monoclinic Al7Ga4Ca3 (C2/m) by r2SCAN -> single-crystal elastic constant C44 50.7 GPa, single-crystal elastic constant C55 41.9 GPa, single-crystal elastic constant C66 42.3 GPa, single-crystal elastic constant C15 2.3 GPa, single-crystal elastic constant C25 5.2 GPa, single-crystal elastic constant C35 -6.6 GPa
triclinic Ga3Ru2La2 (P-1) by r2SCAN -> single-crystal elastic constant C45 -1.0 GPa, single-crystal elastic constant C46 1.7 GPa, single-crystal elastic constant C56 -13.9 GPa
orthorhombic Hg11K3 (Immm) by r2SCAN -> single-crystal elastic constant C44 7.0 GPa, single-crystal elastic constant C55 2.0 GPa, single-crystal elastic constant C66 6.5 GPa
monoclinic AuAgSe (C2/m) by r2SCAN -> single-crystal elastic constant C44 21.6 GPa, single-crystal elastic constant C55 16.8 GPa, single-crystal elastic constant C66 11.1 GPa, single-crystal elastic constant C15 -4.6 GPa, single-crystal elastic constant C25 -7.6 GPa, single-crystal elastic constant C35 -6.6 GPa
rhombohedral BiFeO3 (R3c) by r²SCAN+U -> single-crystal elastic constant C11 229 GPa, single-crystal elastic constant C12 120 GPa, single-crystal elastic constant C13 48.9 GPa, single-crystal elastic constant C33 158 GPa, single-crystal elastic constant C44 39.2 GPa, single-crystal elastic constant C14 24.7 GPa; vs experiment: C11 215 GPa (by acoustic pump-probe spectroscopy, on a single crystal), C44 40 GPa (by acoustic pump-probe spectroscopy, on a single crystal)
tetragonal Ir4ScY3 (P4/mmm) by r2SCAN -> single-crystal elastic constant C11 209 GPa, single-crystal elastic constant C12 94.7 GPa, single-crystal elastic constant C13 130 GPa, single-crystal elastic constant C33 211 GPa, single-crystal elastic constant C44 63.0 GPa, single-crystal elastic constant C66 58.8 GPa
hexagonal ReNbSi (P-62m) by r2SCAN -> single-crystal elastic constant C11 447 GPa, single-crystal elastic constant C12 179 GPa, single-crystal elastic constant C13 196 GPa, single-crystal elastic constant C33 339 GPa, single-crystal elastic constant C44 164 GPa
tetragonal SnTiMnO6 (P4_2nm) by r²SCAN+U -> single-crystal elastic constant C11 288 GPa, single-crystal elastic constant C12 197 GPa, single-crystal elastic constant C13 156 GPa, single-crystal elastic constant C33 461 GPa, single-crystal elastic constant C44 121 GPa, single-crystal elastic constant C66 223 GPa
hexagonal In4Pt4Y (P6_3/mmc) by r2SCAN -> single-crystal elastic constant C11 194 GPa, single-crystal elastic constant C12 116 GPa, single-crystal elastic constant C13 87.3 GPa, single-crystal elastic constant C33 221 GPa, single-crystal elastic constant C44 45.5 GPa
rhombohedral PdMnBi2O6 (R3) by r²SCAN+U -> single-crystal elastic constant C15 5.1 GPa
triclinic C10H8CuN2O6PV (P-1) by r²SCAN+rVV10 -> single-crystal elastic constant C44 5.3 GPa, single-crystal elastic constant C55 17.1 GPa, single-crystal elastic constant C66 9.6 GPa, single-crystal elastic constant C14 -0.2 GPa, single-crystal elastic constant C15 5.1 GPa, single-crystal elastic constant C16 -7.6 GPa
orthorhombic Sn2CaO5 (Cmcm) by r2SCAN -> single-crystal elastic constant C44 88.1 GPa, single-crystal elastic constant C55 33.5 GPa, single-crystal elastic constant C66 29.2 GPa